Simulation summary

Within DFT (r2SCAN), Ta4AlC3 MAX phase is found to have a shear modulus G of 158 GPa, a Young's modulus (Y) of 392 GPa, a Poisson ratio (ν) of 0.24, a crystallographic density D_x of 12.8 g/cm^3, a bulk modulus of 251 GPa and a universal anisotropy of 0.04. Experiment gives it a shear modulus of 132 GPa (β, 413 MAX phase), a Young's modulus of 324 GPa, a Poisson's ratio of 0.23 (β), a density of 13.4 g/cm³ (β, theoretical density from lattice parameters) and a bulk modulus of 261 GPa (powder, anvil cell compression).
O4 Ru1 Sb1 (#14) was studied in DFT (r2SCAN), where its AFM–PM transition temperature T_N equals 54 K, its mean-field critical temperature equals 96 K, its paramagnetic Curie temperature θ_p equals -106 K, its bandwidth of spin-wave excitations equals 58 meV, its max. magnon speed equals 17 km/s and its minimum magnon velocity v_min equals 8.8 km/s.
Within hybrid DFT (HSE06), clinopyroxene-type LiVO3 is found to have a theoretical E_gap of 4.7 eV. In experiments on it, the band gap is 3.1 eV (powder, 295 K, diffuse reflectance).
Within DD-RSH-CAM, La on Al's site in YAG (Y3Al5O12) (Ia-3d) (site 16a at 0 0 0) is found to have a (0/+1) defect level above the top of the valence band of 1.65 eV and a donor ionization energy (0/+1) of 6.50 eV.
Within MACE-MPA-0 (machine-learned potential), Sr2LaTaO6 (R-3) (on the lattice of Ba2LaTaO6) is found to have a C44 of 43.80 GPa, a Poisson's ratio ν_H in the Hill approximation of 0.269, a polycrystalline longitudinal sound velocity of 5.108 km/s, a polycrystalline shear wave velocity of 2.873 km/s and a θ_D^el of 373.0 K.
InGa2Te2 (R3m) was studied in DFT (PBEsol), where its cell length a equals 4.130 angstrom, its cell length c equals 26.15 angstrom, its crystallographic density D_x equals 6.570 g/cm^3 and its nearest-neighbor distance averaged over all atoms equals 2.894 angstrom.
Ga1 La2 Pt1 (#11) was studied in DFT (r2SCAN), where its mean Bader effective charge Q_B of La equals 1.38 e, its mean Bader effective charge Q_B of Pt equals -1.77 e and its mean Bader effective charge Q_B of Ga equals -0.99 e.
Within DFT (r2SCAN), Hf3Zn2Ga2 (Immm) is found to have an interband imaginary permittivity ε″ at 0.5 eV of 47, an interband imaginary permittivity ε″ at 0.75 eV of 30, an interband imaginary permittivity ε″ at 1 eV of 19, an interband imaginary permittivity ε″ at 1.25 eV of 16, an interband imaginary permittivity ε″ at 1.5 eV of 15 and an interband imaginary permittivity ε″ at 2 eV of 14.
Ga1 In1 O4 Zn1 (#160) was studied in MGGAC, where its theoretical widest gap in the density of states around E_F equals 1.956 eV and its theoretical HOMO-LUMO energy gap ΔE_HL equals 1.956 eV. Experiment gives Ga1 In1 O4 Zn1 (phase not stated) a band gap of 3.4 eV.
N1 S5 Sc6 (#12) was studied in DFT (r2SCAN), where its density of states at the Fermi level equals 0.45 per eV per atom.
Within DFT (r2SCAN), Al1 O3 Sc1 (#161) is found to have a magnetization M of 0.0 μ_B/atom.
BaHfBi2 (R-3m) was studied in hybrid DFT (HSE06), where its theoretical E_gap equals 0.0 eV.
P on Al's site in Sr3AlP3 (Cmce) was studied in r²SCAN+rVV10 with HSE06 band edges (remark: further charges may be stable), where its ZPL energy for electron capture by the +1 charge state equals 0.91 eV, its lattice reorganization energy λ (e⁻ capture, initial q = +1) equals 0.62 eV, its average phonon energy for electron capture in charge state +1 equals 21 meV, its lower bound on the Huang–Rhys factor S for electron capture in charge state +1 equals 29.8 and its classical nonradiative multiphonon (NMP) barrier for electron capture in charge state +1 equals 0.03 eV.
Within r²SCAN+rVV10, Ce1 Cl2 I4 K2 (#12) is found to have a hole effective mass along the b axis of 0.61 m_0, a hole eff. mass (2° from c) of 0.95 m_0 and a m* of holes at 2° from the normal to (100) of 6.9 m_0.
Within r²SCAN+D3(BJ), HgO (P3221) (+1.5% biaxial strain in the (10-10) plane, other dimensions held) is found to have a conduction-band effective mass of 1.93 m_0.
Within DFT (r2SCAN), Al5 Cr1 Rh1 (#123) is found to have a magnetization M of 0.5 μ_B/atom.
Within r²SCAN+rVV10, the (10-11) surface of AuCd3 (P63cm) is found to have a γ_surf of 1.0 J/m2.
S1 Se1 Si1 (#14) was studied in Boltzmann equation in r²SCAN+rVV10, where its coherence fraction κ_C/(κ_P + κ_C) at 300 K from r2SCAN BTE calculations equals 2.20 %, its ratio of maximum to minimum directional lattice thermal conductivity at 300 K from the Boltzmann transport equation with the r2SCAN functional equals 6.94, its lowest directional κ_L at 300 K (r2SCAN+vdW) equals 0.87 W/mK, its mean phonon Γ/ω (r2SCAN+vdW, 300 K) equals 1.0 % and its r2SCAN BTE lattice thermal conductivity at 300 K, averaged over x, y and z equals 3.30 W/mK.
Within DFT (r2SCAN), Li1 Mg3 P8 Si3 V1 (#81) is found to have a formation energy from the elements of -0.4 eV atom⁻¹.
Within r²SCAN+rVV10, Cl19 Li1 Nb6(001) (#51) is found to have a γ_surf of 0.1 J/m2.
Al1 Ga1 Se2 Te2 Zn1 (#1) was studied in r²SCAN+rVV10 and r²SCAN, where its electron–LO-phonon coupling constant α_e equals 0.547, its electron polaron binding energy equals 16 meV, its polaron effective mass m*_p (electron) equals 0.49 m_0, its Fröhlich α (holes) equals 0.667, its polaron binding energy for holes equals 20 meV and its effective LO phonon energy ħω_LO equals 30 meV.
anti-ReO3-type Na3N was studied in r²SCAN+rVV10, where its PDOS(E_F) of nitrogen 2p orbitals per eV per atom of N equals 0.41.
Within PBEsol+D3, chalcopyrite CuGaS2 (#122) (under uniaxial strain of -3% in the [110] direction, other dimensions fixed) is found to have a hole eff. mass (directional harmonic avg.) of 0.395 m_0. Experiment gives unstrained CuGaS2 (chalcopyrite, I-42d) a hole mass of 0.69 m_e.
Interstitial N in Sr5Ge2N6 (C2/c) was studied in hybrid DFT (HSE06) (remark: further charges may be stable), where its acceptor ionization energy (−1/0) equals 1.80 eV and its (−1/0) defect level below the bottom of the conduction band equals 0.70 eV.
Within r²SCAN+rVV10 with HSE06 band edges, CdCN2(01-12) [R-3m]/Ag2ZnSiO4(010) [Pc] is found to have a VBM of CdCN2 relative to Ag2ZnSiO4 of 0.66 eV and a CBM of CdCN2 relative to Ag2ZnSiO4 of 2.08 eV.
Within DFT (r2SCAN), In2 Ni2 Zn1 (#164) is found to have an ε′(633 nm) of 3.9 and an imaginary part of the dielectric constant at a wavelength of 633 nm of 15.
CaPdNiGa2 (I-4m2) (at 2.5 GPa) was studied in DFT (r2SCAN), where its volume per atom equals 17 A^3/atom.
Ag1 Ca2 Ge3 Pt4 (#115) was studied in DFT (r2SCAN), where its maximum ρλ over the transport axes equals 27.7 ×10⁻¹⁶ Ω m².
Within r²SCAN + SOC, Rb1 S4 Y1 (#125) is found to have a hole-band spin splitting of 0.00 meV, a k-linear spin-splitting coefficient of the valence band of 0.00 eV Å, a conduction-electron spin splitting of 0.00 meV and a linear spin-splitting coefficient of the conduction band of 0.00 eV Å.
HfTi2Ni3PdAs4 (Pm) was studied in DFT (r2SCAN), where its mean Hf Bader volume equals 13.1 Å^3, its mean Ti Bader volume equals 10.4 Å^3, its mean Ni Bader volume equals 12.6 Å^3, its mean Pd Bader volume equals 17.4 Å^3 and its mean As Bader volume equals 20.1 Å^3.
Al4 Ta1 V2 (#139) was studied in DFT (r2SCAN), where its formation energy from the elements equals -0.3 eV atom⁻¹.
Within DFT (r2SCAN), SrAu3 (Pmmm) is found to have a width of the photon-energy range with hyperbolic dispersion of 0.00 eV and a mean imaginary dielectric constant ε₂ due to interband transitions at wavelengths of 800 to 2500 nm of 7.0.